1. InGaTiF6 [C2]: r2SCAN+U shifted to the HSE06 gap refractive index n (λ → ∞) 1.79, ε_inf 3.22, RI at 589 nm 1.89, Δn (long-wavelength limit) 0.055, Δn at 589 nm 0.086, reciprocal dispersive power 9.6
2. N [R-3c]: r2SCAN+rVV10 shifted to the HSE06 gap refractive index n (λ → ∞) 1.36, ε_inf 1.84, RI at 589 nm 1.36, Δn (long-wavelength limit) 0.060, Δn at 589 nm 0.062, reciprocal dispersive power 80; vs experimental value: N2 (Pa-3): electronic permittivity = 1.51 (11 K, THz pulsed spectroscopy and FTIR); N2 (solid): refractive index = 1.22 (at 488 nm, 60 K)
3. La2ZrO5 [Pnma]: r2SCAN shifted to the HSE06 gap refractive index n (λ → ∞) 2.00, ε_inf 4.01, RI at 589 nm 2.04, Δn (long-wavelength limit) 0.019, Δn at 589 nm 0.019, reciprocal dispersive power 38
4. VBaF₅ [C2/c]: r2SCAN+U shifted to the HSE06 gap refractive index n (λ → ∞) 1.46, ε_inf 2.13, RI at 589 nm 1.47, Δn (long-wavelength limit) 0.052, Δn at 589 nm 0.055, reciprocal dispersive power 71